Computed values

## Ca-Ni-Pt-Sn compound Ca2NiPt4Sn3 (space group No. 115)
DFT-r2SCAN results
unscreened plasma energy of free electrons: 3.56 eV
least unscreened plasma energy over polarisations: 2.65 eV
lowest plasmon: 13.59 eV
plasmonic quality −ε1/ε2 at 633 nm: 0.49
sunlight absorbed by an opaque piece: 39 %
daylight through a 10 nm film: 33 %

## Ca-Cu-Sn compound CaCuSn (space group No. 157), neutral Ca self-interstitial, supercell size: 27 atoms
DFT-PBEsol results
density of states within about 0.4 eV of the Fermi level: 0.446 states/eV per atom

## CsTc(SO4)2 (space group No. 147)
r2SCAN shifted to the HSE06 gap results
theoretical onset above band gap: 0.04 eV
onset of direct absorption at 10 per μm: 4.59 eV
direct absorption at 589 nm: 0.00 per μm
efficiency of an ideal solar cell 0.5 μm thick by direct absorption: 9.1 %

## lithium magnesium copper germanide LiMg4Cu4Ge4 (space group No. 215)
DFT-PBEsol results
volume: 16 Å³ per atom

## 3R-WS2 (space group No. 160), uniaxial strain ε = +0.5% along [1-100]
SevenNet-l3i5+D3(BJ) (machine-learned potential) results
volume: 17 Å³ per atom
observed: unstrained WS2 (R3m): volume = 17.74 Å³/atom (diffraction)

## rock-salt TbAs
DFT-r2SCAN results
energy of formation: -1.8 eV per atom
observed: formation enthalpy = -75 kcal/mol (NaCl structure)

## C4H10INO (space group No. 14)
r2SCAN+rVV10 shifted to the HSE06 gap results
onset of direct absorption at 1 per μm: 5.66 eV
theoretical onset above band gap: 0.05 eV
onset of direct absorption at 10 per μm: 6.02 eV
direct absorption at 589 nm: 0.00 per μm
efficiency of an ideal solar cell 0.5 μm thick by direct absorption: 0.0 %

## Al3O3N (space group No. 166), substitutional C on the O site
DFT-HSE06 results
remark: further charges may be stable
transition level above valence band (+1/0): 2.30 eV
transition level below conduction band (+1/0): 3.56 eV
transition level above valence band (0/-1): 2.41 eV
transition level below conduction band (0/-1): 3.44 eV
transition level above valence band (-1/-2): 3.84 eV
transition level below conduction band (-1/-2): 2.01 eV

## Zr4InB7 (space group P-3m1)
DFT-PBEsol results
volume: 12 Å³ per atom

## lanthanum silver oxide LaAg2O4 (space group No. 15), 300 K
DFT-r2SCAN results
frequency below which heat is carried (50%): 55 cm-1
frequency below which heat is carried (90%): 124 cm-1

## Ce-Au-Ga compound CeAu2Ga2 (space group No. 139)
DFT-PBEsol results
energy of formation: -0.6 eV per atom

## Ta2Nb4C3N3 (space group No. 156)
DFT-r2SCAN results
resistivity at 300 K: 53 μΩ cm